First-principles data

| crystal | symmetry | case | lab value | theory | remark | result |
|---|---|---|---|---|---|---|
| Al2Ca2Se5 | P-3m1, #164 | - | - | LDA | - | average volume per atom 24.6 Å^3/atom |
| BaCa3Se4 | Pm-3m | - | - | r²SCAN | - | vL (polycrystal) 4.654 km s⁻¹; transverse sound velocity vt of the polycrystalline aggregate 2.740 km s⁻¹; Debye characteristic temperature from elastic data 293.1 K |
| AgH4MoNS4 | I-4, #82 | - | - | r2SCAN + spin-orbit coupling | The undoped crystal's own electrons and holes change the coefficient by 10 μV/K or more up to 10¹⁸ per cm³ at 900 K, and the second set's often at heavier doping and lower temperature too. Those values hang on the gap, and on giving electrons and holes the same relaxation time. r2SCAN usually makes a gap too narrow. HSE06 gives these bands a gap of 2.02 eV | undoped electrical conductivity over relaxation time at 900 K 0.0024 ×10¹⁸ per Ω m s |
| AsBeLi | P4/nmm, #129 | - | - | r²SCAN | - | net spin moment 0.00 Bohr magnetons per atom |
| Nb2SSeTe2 | P3m1, #156 | P3m1 configuration, 31% heteroatomic pairs | - | r²SCAN | doubtful: it includes the strain energy of another functional's geometry | energy relative to the P3m1 ordering with 8% unlike pairs -1.171 meV atom⁻¹ |
| Bi3Ga5O12 | Ia-3d, #230 | point defect Bi_i, at the chemical potential limit most favorable to the defect | - | r2SCAN with HSE06 band edges | further charges may be stable | E_form at the VBM (q = +1) 4.34 eV; E_form at the VBM (q = 0) 7.69 eV; E_form at the VBM (q = -1) 10.84 eV |
| As2Cd3O8 | P2_1/c, #14 | - | - | r²SCAN | - | electron occupation of the 2p subshell per oxygen atom 5.1; DOS-weighted average of E − E_VBM over occupied O 2p states -2.27 eV |
| F3W | C2/m, #12 | - | - | HISS | - | calculated energy band gap 1.28 eV |
| C2HgN2O2 | Cmce | at 4.5 GPa | C2HgN2O2 (Cmce) at ambient pressure: optical gap 4.4 eV (optical measurement) | LDA | - | calculated minimum direct band gap 3.388 eV |
| HNaO4Se | I-4, #82 | - | HNaO4Se (P21/c): volume 13.01 Å³/atom (diffraction) | HSE | - | average volume per atom 12.0 Å^3/atom |
| AlLa5Mg4 | P4/mmm, #123 | - | - | r²SCAN | - | Fermi-level DOS projected onto La 5d orbitals (per eV per La atom) 1.07; Fermi-level DOS projected onto La 4f orbitals (per eV per La atom) 0.11; Fermi-level DOS projected onto Al 3p orbitals (per eV per Al atom) 0.55 |
| TiWN2 | P63/mmc | - | - | r²SCAN | - | density 10.92 g/cm3; cohesive energy Ec 6.65 eV per atom; D(EF) 0.31 per eV per atom |
| Mo2SSe7Sn2 | P3m1, #156 | keeping the Ti2Mo2SSe7 lattice | - | rMS-RPBEl | - | average DOS within approximately ±0.4 eV of the Fermi level 0.324 states/eV per atom |
| TiGe2O6 | P-31m | on the lattice of TiSn2O6 | - | r2SCANh | - | calculated energy band gap 2.47 eV |
| Au4CuSrZn2 | R-3m, #166 | - | - | r²SCAN | - | DOS(EF) 0.32 per eV per atom |
| CuGaSTe | I2_12_12_1, #24 | absolute temperature 300 K | - | r²SCAN | - | κL along a 5.5 W/m-K; κL along b 5.7 W/m-K; lattice part of the thermal conductivity along c 5.3 W/m-K |
| RbS5SiTa | P-1, #2 | - | - | r2SCAN+rVV10 | - | modulus of elasticity in shear 16.2 GPa; modulus of elasticity 40.1 GPa; transverse contraction ratio 0.24; density 3.91 g/cm3; incompressibility K 21.3 GPa; universal elastic anisotropy (AU) 2.8 |
| LiO2Tl | I4_1/amd, #141 | - | - | r²SCAN | - | Vzz(Li) 0.061 ×10²¹ V/m²; EFG asymmetry parameter η at the Li site 0.00; magnitude of the Li quadrupole coupling constant 0.059 MHz; highest Li NQR frequency 0.030 MHz; Vzz(Tl) -9.18 ×10²¹ V/m²; EFG asymmetry parameter η at the Tl site 0.00 |
| Mo2Ru2W | Fmm2, #42 | - | - | r2SCAN+rVV10 | - | average volume per atom 15.0 Å^3/atom |
| C38-type AlGeMn | - | - | - | r²SCAN | - | volume-specific absorption cross-section σ_abs/V of a small sphere in H₂O (400–700 nm) 11 μm²/μm³; volume-specific absorption cross-section σ_abs/V of a small sphere in H₂O (700–1350 nm) 4.6 μm²/μm³ |
| Al6IrRhW4 | P-3m1, #164 | - | - | vdW-DF3-opt1 | - | average DOS within approximately ±0.4 eV of the Fermi level 0.422 states/eV per atom |
| SiO2(001) [I-42d] with a W5Si3(100) overlayer | - | - | - | r2SCAN+rVV10 with HSE06 band edges | this method failed a lab check: a barrier's change between two metals on one substrate | n-type SBH 2.35 eV; p-type SBH 5.47 eV |
| CrO8P2Sb | P2_1/m, #11 | (010) surface plane, top layer 2 O, then CrSbP2O4, from the bulk band edges | - | r2SCAN+U | - | VBM depth below vacuum 7.60 eV |
| SrFeRuO6 | P312 | at 300 K | - | r2SCAN+U | - | 3rd-order/2nd-order force ratio in percent for thermal displacements with classical statistics 16; percentage of the inverse lifetime of heat-carrying phonons due to four-phonon collisions 6; percentage of κ_lat carried by phonon coherences 3 |